DFT results

| Crystal | Symmetry | Theory | Compression modulus [GPa] | experiment |
|---|---|---|---|---|
| cubic InN | - | PBEsol | 135 | InN (wurtzite, P63mc): bulk modulus 125.5 GPa (X-ray diffraction) |
| Nb2Ni2Sn | Cmmm | r2SCAN | 172 | - |
| hexagonal Be | P6$_{3}$/mmc, No. 194 | revPBE+D3 | 140 | bulk modulus 109.9 GPa (hexagonal close-packed (alpha), 300 K, synchrotron x-ray diffraction in diamond anvil cell) |
| tetragonal BaAuZn$_{2}$Sn | I4mm, No. 107 | r2SCAN | 59 | - |
| Zr$_{2}$InC MAX phase | - | HSE06+D3 | 143 | bulk modulus 127 GPa (211 MAX phase, hexagonal, powder, high-pressure XRD in DAC) |
| monoclinic Ba$_{2}$AgGaN | P2$_{1}$/m, No. 11 | r2SCAN+rVV10 | 31 | - |
| orthorhombic YAgGa | Imm2, No. 44 | r2SCAN | 84 | - |
| rhombohedral RbInS$_{2}$ | R-3m, No. 166 | PBEsol | 48 | - |